Calculations on Ti3MoC4 (space group #139) with r2SCAN+SOC yield an atomic volume of 10.1 Å3/atom.
With SevenNet-l3i5 (machine-learned potential), we obtain for BaCoNiP2 (space group #119) an atomic volume of 18.3 Å3/atom.
Calculations on fcc iridium (space group #225) with MS2 yield an atomic volume of 14.0 Å3/atom. Experiment gives it a volume of 14.15 Å³/atom (diffraction).
Calculations on InPu2Br6 (space group #162) with r2SCAN+rVV10 yield an atomic volume of 37.3 Å3/atom.
With r2SCAN+rVV10, we obtain for C7H13NO8 (space group #4) an atomic volume of 8.4 Å3/atom.
Calculations on Ti7Sn3O20 (space group #65) with r²SCAN yield an atomic volume of 10.9 Å3/atom.
Calculations on MgZnSe2 (space group R-3m) (-2.4% biaxial strain in the (10-10) plane) with SevenNet-l3i5 (machine-learned potential) yield an atomic volume of 20.1 Å3/atom.
Calculations on SrCdAl3 (space group #107) with r²SCAN yield an atomic volume of 22.8 Å3/atom.